First-principles data

Compound  Symmetry  Case  Method  Formation energy per atom [eV per atom]  experiment
Ruddlesden–Popper Sr2FeO3F  -  -  r2SCAN+U  -2.91  -
Cu3AsSe4  I-42m  -  r2SCAN meta-GGA  -0.19  formation enthalpy -146.3 kJ/mol (powder, 298 K, EMF)
Pd6Sn2Se  P-62m  -  r2SCAN meta-GGA  -0.41  -
Ba8Bi5Te  I-4  -  r2SCAN+rVV10  -1.33  -
Sc5SiS5  C2/m  -  r2SCAN meta-GGA  -1.94  -
CsKCAs2  Cm, No. 8  1/1 superlattice  HSE06 hybrid DFT  -0.01  -
intermetallic Ta3Ti2WRu6  Imm2, No. 44  -  HSE06 hybrid DFT  -0.58  -
Ho3Pt2Al4  P-62m  -  DFT (PBEsol)  -0.87  -